Simulation summary

Task: estimate the r2SCAN+D3(BJ) result for Zn$_{3}$CdS$_{4}$ in Pmm2, #25.
Answer: theoretical bandgap 2.3 eV
Measurements on Cd0.25Zn0.75S (alloy, P63mc) find a band gap of 3.2 eV (film, optical absorption).

Task: estimate the r2SCAN meta-GGA result for AlInScN$_{3}$ in P3m1, #156 (+2.4% uniaxial strain along [0001]).
Answer: cell volume per atom 14 A^3/atom